{"compound": "orthorhombic lithium hexafluoroaluminate", "method": "DFT-r2SCAN", "r2SCAN band gap without spin-orbit coupling [eV]": 9.29}
{"compound": "Cs₂Ga₂O₇B₂", "space_group": "P2₁/c", "method": "DFT-r2SCAN", "r2SCAN band gap without spin-orbit coupling [eV]": 4.61}
{"compound": "ZnLaRbSe₃", "space_group": "Cmcm", "method": "DFT-r2SCAN", "r2SCAN band gap without spin-orbit coupling [eV]": 2.55}
{"compound": "C₁₁H₁₇ClO₃Pd", "space_group": "P1̄", "method": "DFT-r2SCAN", "r2SCAN band gap without spin-orbit coupling [eV]": 2.32}
{"compound": "SnNa₂Se₃", "space_group": "P2₁/c", "method": "DFT-r2SCAN", "r2SCAN band gap without spin-orbit coupling [eV]": 1.84}
{"compound": "AuCs₂Br₅", "space_group": "I4mm", "method": "DFT-r2SCAN", "r2SCAN band gap without spin-orbit coupling [eV]": 1.03}
{"compound": "In₂CdBr₂Cl₂", "space_group": "C2/m", "method": "DFT-r2SCAN", "r2SCAN band gap without spin-orbit coupling [eV]": 2.47}
{"compound": "As2Se2S", "space_group": "C2/m", "method": "DFT-r2SCAN", "r2SCAN band gap without spin-orbit coupling [eV]": 0.88, "experiment": "As2Se2S (amorphous): optical gap = 1.62 eV (298 K, glass; edge at 15% transmission, 0.178 cm thick (absorption about 8 cm-1), optical transmission)"}
{"compound": "NaNbCl6", "space_group": "P21/c", "method": "DFT-r2SCAN", "r2SCAN band gap without spin-orbit coupling [eV]": 2.55}
{"compound": "UO2(IO3)2", "space_group": "P21/c", "method": "DFT-r2SCAN", "r2SCAN band gap without spin-orbit coupling [eV]": 2.61}
{"compound": "CuAu-ordered copper aluminum diselenide", "method": "DFT-r2SCAN", "r2SCAN band gap without spin-orbit coupling [eV]": 1.57, "experiment": "CuAlSe2 (I-42d): band gap = 2.65 eV"}
{"compound": "LuRb₃Si₂O₇", "space_group": "P6₃/mmc", "method": "DFT-r2SCAN", "r2SCAN band gap without spin-orbit coupling [eV]": 4.38}
{"compound": "ScHBrCl", "space_group": "P6̄m2", "method": "DFT-r2SCAN", "r2SCAN band gap without spin-orbit coupling [eV]": 2.92}
{"compound": "CsLiSO₃·2H₂O", "space_group": "Cm", "method": "DFT-r2SCAN", "r2SCAN band gap without spin-orbit coupling [eV]": 5.01}
{"compound": "PtRb₂Cl₄F₂", "space_group": "I4/mmm", "method": "DFT-r2SCAN", "r2SCAN band gap without spin-orbit coupling [eV]": 2.11}
{"compound": "Ce₃BaK₂O₈", "space_group": "R3m", "method": "DFT-r2SCAN", "r2SCAN band gap without spin-orbit coupling [eV]": 2.54}
{"compound": "YSGG garnet", "method": "DFT-r2SCAN", "r2SCAN band gap without spin-orbit coupling [eV]": 4.38}
{"compound": "C₁₇H₁₃NO₂", "space_group": "P2₁", "method": "DFT-r2SCAN", "r2SCAN band gap without spin-orbit coupling [eV]": 2.04}
{"compound": "YNa₂KBr₆", "space_group": "R3", "method": "DFT-r2SCAN", "r2SCAN band gap without spin-orbit coupling [eV]": 5.02}
{"compound": "Al₃LiK₂F₁₂", "space_group": "R3̄m", "method": "DFT-r2SCAN", "r2SCAN band gap without spin-orbit coupling [eV]": 7.64}
{"compound": "C10H10Cl2N2Si", "space_group": "P-1", "method": "DFT-r2SCAN", "r2SCAN band gap without spin-orbit coupling [eV]": 2.70}
{"compound": "Bi₄Te₂O₉Br₂", "space_group": "P4mm", "method": "DFT-r2SCAN", "r2SCAN band gap without spin-orbit coupling [eV]": 2.48}
{"compound": "KHTeOF4", "space_group": "P21", "method": "DFT-r2SCAN", "r2SCAN band gap without spin-orbit coupling [eV]": 5.83}